Computed values

According to HSE06, Bi3(TeO6)(BO3) in P6_3, #173 has a calculated bandgap energy of 4.0 eV.
At the PBE0 level, Na3Sr2TaO6 in C2/m, #12 shows a calculated bandgap energy of 6.0 eV.
According to HSE06, SrAu2F12 in P-4m2, #115 has a calculated bandgap energy of 3.9 eV.
According to HSE06, BaCrS2 in P4/nmm, #129 has a calculated bandgap energy of 1.1 eV.
According to MS2, BaSrCa4P2Sb2 in I4mm, #107 has a calculated bandgap energy of 1.8 eV.
According to HSE06, Ag2Te2Se3 in P-1, #2 has a calculated bandgap energy of 0.0 eV.
At the HSE06 level, Ba2ZnSb2 in Ibam shows a calculated bandgap energy of 0.8 eV.
According to RS-DDH, C9F5N in P-1, #2 (remark: doubtful: the k-mesh, or the interpolation on it, may be too coarse) has a calculated bandgap energy of 5.5 eV.
According to r²SCAN, Cs2SCl4Br2 in I4/mmm, #139 has a calculated bandgap energy of 2.1 eV.
According to r2SCAN+D4, TiO(SeO3) in C2/m has a calculated bandgap energy of 2.6 eV.
At the evGW@r2SCAN level, wurtz-stannite Cu2CdSiS4 (+1.5% uniaxial deformation along [010]) (remark: doubtful: the differences between the cells may be largely numerical noise or rounding) shows a calculated bandgap energy of 2.1 eV. In experiments on unstrained Cu2CdSiS4 (orthorhombic, Pmn21), the band gap is 2.45 eV.
At the HSE06 level, C10H12F8 in P2_1/c, #14 shows a calculated bandgap energy of 8.8 eV.
At the HSE06 level, KBi2SbO6 in R3 shows a calculated bandgap energy of 3.8 eV.
At the HSE06 level, BaSrTl2I6 in R3 (+4.5% uniaxial strain along [0001]) shows a calculated bandgap energy of 4.1 eV.
At the r²SCAN level, LaY2RhPd2Sn3 in Amm2, #38 shows a calculated bandgap energy of 0.0 eV.
At the HSE06 level, CaMn(SO4)2 in P-3m1, #164 shows a calculated bandgap energy of 6.2 eV.
At the TASK level, CdGeP2 in Pna2_1, #33 shows a calculated bandgap energy of 1.9 eV. As measured, CdGeP2 (I-42d) has a band gap of 1.8 eV (77 K, direct, E parallel c, photoluminescence).
According to G0W0 with spin-orbit coupling, RaIn2P2 in P63/mmc has a calculated bandgap energy of 0.5 eV.
At the OFR2 level, Ti2Se3 in R-3c (+1% biaxial strain in the (0001) plane) shows a calculated bandgap energy of 0.0 eV.
According to r²SCAN, Hf2ZrGe in Cmcm, #63 has a calculated bandgap energy of 0.0 eV.
According to r²SCAN, Ag2InGaO4 in P2/m, #10 has a calculated bandgap energy of 0.8 eV.
At the HSE06 level, LiBa2Si3 in Fddd, #70 shows a calculated bandgap energy of 0.3 eV.
At the HSE06 level, low-temperature 4H-SrMnO3 shows a calculated bandgap energy of 3.5 eV. When SrMnO3 (4H hexagonal perovskite, P63/mmc) is measured, the band gap is 2.5 eV (film, UV-Vis transmission).
According to HSE06, CaBi2F11 in Ibam, #72 has a calculated bandgap energy of 0.0 eV.